Simulation summary

TiTaMoCo in F-43m was studied in r2SCAN + spin-orbit coupling, where its orbital moments (spins along c, Co) equals 0.058 μB, its orbital moments (spins along a, Mo) equals -0.004 μB and its orbital moments (spins along a, Co) equals 0.056 μB. Within r2SCAN+rVV10, amorphous Nb21Bi6Te73 oxide (remark: a learned potential made the glass) is found to have a density of 5.521 g/cm³, a Young's modulus of 51.551 GPa, a mean coordination of the cations of 4.495, a mean bond length of 1.993 Å and a formation energy of -1.538 eV/atom. Pd8AgBi2 in Immm was studied in r2SCAN, where its nearest neighbours (Pd–Bi) equals 2.76 Å, its nearest neighbours (Pd–Pd) equals 2.78 Å and its nearest neighbours (Pd–Ag) equals 2.79 Å. LiBiCdF6 in P-31c was studied in r2SCAN, where its electron mass (in the ab plane) equals 0.70 m_e and its electron mass (along c) equals 0.90 m_e. Within r2SCAN+rVV10, CdS (cadmium sulphide) in R3m is found to have a volume of 25.0 Å³ per atom. Experiment gives CdS (F-43m) a volume of 24.81 Å³/atom (diffraction). La3InGa in Fmmm was studied in r2SCAN, where its volume equals 30.4 Å³ per atom. Within r2SCAN shifted to the HSE06 gap, Tl2RhNp3O12 in P1 is found to have a refractive index at long wavelengths of 2.46, an electronic permittivity of 6.03, a refractive index at 589 nm of 2.28, a birefringence at long wavelengths of 0.303, a birefringence at 589 nm of 0.627 and an onset of direct absorption at 1 per μm of 1.41 eV. Within a learned potential, amorphous silicon lanthanum oxynitride (La/(Si+La) = 0.49, N/(N+O) = 0.14) is found to have a density of 4.652 g/cm³, a number density of 68.367 atoms/nm³ and a mean coordination of the cations of 5.591. Within PET-OMat-S (machine-learned potential), In3Se2S2 in C2/m ((001) plane strained biaxially by -3%) is found to have a lowest optical phonon at the zone centre (negative if imaginary) of 50.83 cm⁻¹. Within r2SCAN, Na2RhF6 in P42/mnm is found to have a mean Bader basin volume (Na) of 8.2 Å³, a mean Bader basin volume (Rh) of 10.6 Å³ and a mean Bader basin volume (F) of 16.1 Å³. Within r2SCAN, Ta3CN2 in Ima2 is found to have a density of states within about 0.4 eV of the Fermi level of 0.213 states/eV per atom. A Zn substitutional in α-titanium (1 of 36 replaced) was studied in LDA (remark: doubtful: it includes the strain energy of another functional's geometry), where its substitution energy equals -0.45 eV.